[HSE06] tetragonal ordered Cd0.4Hg0.4Zn0.2Se (I-4m2), +1% strain applied along the [001] axis: volume per atom = 28.0 Å³/atom
[r2SCAN+rVV10] Na3AlP2 (Ibam): volume per atom = 21.9 Å³/atom [expt.: volume 22.63 Å³/atom (diffraction)]
[r2SCAN] Al2B4N3P3 (C222): volume per atom = 10.2 Å³/atom
[SOGGA11] trigonal Ti3SbO2 (P-3m1), at a pressure of 12 GPa: volume per atom = 12.4 Å³/atom
[r2SCAN] cubic IrAg7 (Fm-3m), (001)-plane biaxial strain: +3%: volume per atom = 16.9 Å³/atom
[r2SCAN] monoclinic NbIr2B2 (Cc): volume per atom = 11.5 Å³/atom
[HSE06] trigonal Co6NiTa2V2 (P3m1): volume per atom = 12.1 Å³/atom
[r2SCAN] orthorhombic In2O3 (Cmc2_1), (001)-plane biaxial strain: -1.5%: volume per atom = 19.0 Å³/atom [expt.: unstrained In2O3 (R-3c): volume 12.61 Å³/atom (diffraction)]